RhNiP (F-43m, No. 216) / PBEsol / lowest optical phonon at the zone centre (negative if imaginary): 244.4 cm⁻¹ / mean linear thermal expansion coefficient at 300 K: 8.288 10⁻⁶/K / mean Grüneisen parameter at 300 K: 1.958 / heat capacity at constant pressure at 300 K: 68.31 J/(mol K) / entropy at 298.15 K: 77.88 J/(mol K)
ordered Zr0.6Ti0.4N (I4/mmm, No. 139) / PBEsol+DMFT / electronic heat capacity coefficient γ: 2.174 mJ/(mol K²)
GdPt2InSi (P4/nmm) / r2SCAN / energy above hull: 0.0 meV/atom / cohesive energy: 5.54 eV/atom / states at Fermi level: 0.56 per eV per atom / unenhanced Sommerfeld coefficient: 6.65 mJ/(mol K²) / density: 11.89 g/cm³ / formation energy with spin-orbit coupling: -1.033 eV/atom
Ta2MnB2 (P4/mbm, No. 127) / r2SCAN / energy above hull: 10 meV/atom / cohesive energy: 7.00 eV/atom / states at Fermi level: 0.41 per eV per atom / unenhanced Sommerfeld coefficient: 4.80 mJ/(mol K²) / density: 13.01 g/cm³ / formation energy with spin-orbit coupling: -0.700 eV/atom
Fe2CuGe2 (Pmma, No. 51) / r2SCAN+DMFT at 600 K with a fixed double counting / magnetic ions' share of the states at the poorer edge of the gap by DMFT, taken as 0 if there is no gap or a wide band sets it: 0.00 % / electronic heat capacity coefficient by DMFT: 21.0 mJ/(mol K²); vs measured: Sommerfeld coefficient = 25.2 mJ/(mol K²) (at a low temperature, from the heat capacity, on a polycrystal)
BaCaCuO3 (C2/m), (100) surface, 12.4 Å film / PBEsol+DMFT / electronic heat capacity coefficient γ: 2.862 mJ/(mol K²)
Pt2VS6 (C2/m, No. 12), using the Pt2TaS6 cell parameters / PBEsol+DMFT / electronic heat capacity coefficient γ: 39.942 mJ/(mol K²)
TaRh2Ir8 (C2/m) / r2SCAN / energy above hull: 58 meV/atom / cohesive energy: 7.12 eV/atom / states at Fermi level: 0.89 per eV per atom / unenhanced Sommerfeld coefficient: 23.1 mJ/(mol K²) / density: 20.2 g/cm³ / formation energy with spin-orbit coupling: -0.237 eV/atom
TiNb2Te6 (P-31m, No. 162) / a learned potential, harmonic, on a structure that the potential relaxed and DFT didn't / ratio of the lowest phonon gap's upper edge to its lower (1 if there is no gap) by a learned potential: 1.12 / zero-point energy by a learned potential: 24.3 meV per atom / vibrational entropy at 298 K by a learned potential: 360.9 J/(mol K)
ordered Si0.875Ge0.125 (I-42m, No. 121) / PBEsol / lowest optical phonon at the zone centre (negative if imaginary): 121.2 cm⁻¹ / mean linear thermal expansion coefficient at 300 K: 2.333 10⁻⁶/K / mean Grüneisen parameter at 300 K: 0.382 / heat capacity at constant pressure at 300 K: 20.38 J/(mol K) / entropy at 298.15 K: 21.29 J/(mol K)
LaMgIr2Ga2 (P-3m1, No. 164) / r2SCAN / energy above hull: 2 meV/atom / cohesive energy: 4.98 eV/atom / states at Fermi level: 0.32 per eV per atom / unenhanced Sommerfeld coefficient: 4.56 mJ/(mol K²) / density: 9.98 g/cm³ / formation energy with spin-orbit coupling: -0.707 eV/atom
DyWB4 (Pbam, No. 55) / r2SCAN / vibrational entropy (50 K): 4.2 J/(mol K) / vibrational entropy (100 K): 21.0 J/(mol K) / vibrational entropy (200 K): 56.4 J/(mol K) / vibrational entropy (298 K): 90.6 J/(mol K) / vibrational entropy (600 K): 172.2 J/(mol K) / vibrational entropy (1000 K): 243.0 J/(mol K)
Cs2SrMnF6 (Fm-3m) / a learned potential, quasi-harmonic to first order, at constant pressure, on a structure that the potential relaxed and DFT didn't / heat capacity at constant pressure at 300 K by a learned potential: 234 J/(mol K)
Co2Pt3NiAu2 (P-1) / PBEsol+DMFT / electronic heat capacity coefficient γ: 133.36 mJ/(mol K²)
(101) Co2PtNi2Al5 surface (P4/mmm, No. 123), 5.5 Å thick layer / PBEsol+DMFT / electronic heat capacity coefficient γ: 38.58 mJ/(mol K²)
Nb5Ir4Pt (P4/mmm) / r2SCAN / energy above hull: 0.0 meV/atom / cohesive energy: 7.25 eV/atom / states at Fermi level: 0.74 per eV per atom / unenhanced Sommerfeld coefficient: 17.5 mJ/(mol K²) / density: 14.91 g/cm³ / formation energy with spin-orbit coupling: -0.610 eV/atom
Sc3NiSi2 (Pnma, No. 62) / r2SCAN / energy above hull: 28 meV/atom / cohesive energy: 5.14 eV/atom / states at Fermi level: 0.52 per eV per atom / unenhanced Sommerfeld coefficient: 7.32 mJ/(mol K²) / density: 3.82 g/cm³
ordered Cd0.5Hg0.5S (I-42d, No. 122) / PET-OMAD-S (machine-learned potential) / lowest optical phonon at the zone centre (negative if imaginary): 29.93 cm⁻¹ / mean linear thermal expansion coefficient at 300 K: 2.046 10⁻⁶/K / mean Grüneisen parameter at 300 K: 0.235 / heat capacity at constant pressure at 300 K: 46.72 J/(mol K) / entropy at 298.15 K: 81.20 J/(mol K)
La12Co5Pt (C2/m, No. 12) / r2SCAN+rVV10 / energy above hull: 125 meV/atom / cohesive energy: 4.61 eV/atom / states at Fermi level: 0.93 per eV per atom / unenhanced Sommerfeld coefficient: 39.6 mJ/(mol K²) / density: 6.51 g/cm³ / formation energy with spin-orbit coupling: -0.059 eV/atom
La2Ru2Zn2C (C2/m, No. 12) / r2SCAN / energy above hull: 29 meV/atom / cohesive energy: 4.76 eV/atom / states at Fermi level: 0.59 per eV per atom / unenhanced Sommerfeld coefficient: 9.66 mJ/(mol K²) / density: 7.69 g/cm³
sodium hydrogen difluoride (NaHF2) (Pnnm, No. 58) / r2SCAN / isochoric heat capacity (50 K): 15.6 J/(mol K) / isochoric heat capacity (100 K): 39.2 J/(mol K) / isochoric heat capacity (200 K): 59.2 J/(mol K) / isochoric heat capacity (298 K): 67.6 J/(mol K) / isochoric heat capacity (600 K): 83.6 J/(mol K) / isochoric heat capacity (1000 K): 92.4 J/(mol K); vs measured: NaHF2 (R-3m): heat capacity = 75 J/(mol K) (298 K)
Tm6Cu16Al7 (Fm-3m, No. 225) / r2SCAN / energy above hull: 0.0 meV/atom / states at Fermi level: 0.45 per eV per atom / unenhanced Sommerfeld coefficient: 30.7 mJ/(mol K²) / density: 8.24 g/cm³
Ba2AuZnN (P2_1/m, No. 11) / r2SCAN+rVV10 / energy above hull: 53 meV/atom / cohesive energy: 3.55 eV/atom / states at Fermi level: 0.58 per eV per atom / unenhanced Sommerfeld coefficient: 6.85 mJ/(mol K²) / density: 7.07 g/cm³ / formation energy with spin-orbit coupling: -0.601 eV/atom
Pd5Pb (R32, No. 155) / PBEsol+DMFT / electronic heat capacity coefficient γ: 6.072 mJ/(mol K²)
Ru2TaIn (P4/mmm, No. 123) / r2SCAN / energy above hull: 93 meV/atom / cohesive energy: 6.08 eV/atom / states at Fermi level: 0.09 per eV per atom / unenhanced Sommerfeld coefficient: 0.84 mJ/(mol K²) / density: 13.02 g/cm³ / formation energy with spin-orbit coupling: -0.344 eV/atom
CaMg4Cu2 (Cmmm, No. 65) / r2SCAN / energy above hull: 78 meV/atom / cohesive energy: 2.43 eV/atom / states at Fermi level: 0.43 per eV per atom / unenhanced Sommerfeld coefficient: 7.07 mJ/(mol K²) / density: 2.98 g/cm³
Mg7Si8O22(O2) (C2/m) / r2SCAN / isochoric heat capacity (50 K): 51 J/(mol K) / isochoric heat capacity (100 K): 195 J/(mol K) / isochoric heat capacity (200 K): 460 J/(mol K) / isochoric heat capacity (298 K): 624 J/(mol K) / isochoric heat capacity (600 K): 842 J/(mol K) / isochoric heat capacity (1000 K): 920 J/(mol K)
MnAu2Zn8 (Immm) / r2SCAN / energy above hull: 27 meV/atom / cohesive energy: 2.12 eV/atom / states at Fermi level: 0.28 per eV per atom / unenhanced Sommerfeld coefficient: 7.3 mJ/(mol K²) / density: 9.73 g/cm³ / formation energy with spin-orbit coupling: -0.146 eV/atom
C4H6ClLiN2 (Pca2_1, No. 29) / r2SCAN+rVV10 / isochoric heat capacity (50 K): 62 J/(mol K) / isochoric heat capacity (100 K): 105 J/(mol K) / isochoric heat capacity (200 K): 148 J/(mol K) / isochoric heat capacity (298 K): 175 J/(mol K) / isochoric heat capacity (600 K): 232 J/(mol K) / isochoric heat capacity (1000 K): 277 J/(mol K)
Sc2RuZn3 (P63/mmc) / r2SCAN / energy above hull: 36 meV/atom / cohesive energy: 3.56 eV/atom / states at Fermi level: 0.69 per eV per atom / unenhanced Sommerfeld coefficient: 9.72 mJ/(mol K²) / density: 6.62 g/cm³
Ba3Si6O12N2 (P-3) / r2SCAN / volume at 300 K: 13.99 Å³/atom / density at 300 K: 4.13 g/cm³ / static bulk modulus: 76 GPa / bulk modulus at 0 K: 73 GPa / bulk modulus at 300 K: 72 GPa / heat capacity at constant pressure at 300 K: 380 J/(mol K)
crystalline Au4Al / r2SCAN / volume change on forming from the elements: -1.32 % / heat of formation: -102.5 kJ/mol / energy above competing phases: -6.0 kJ/mol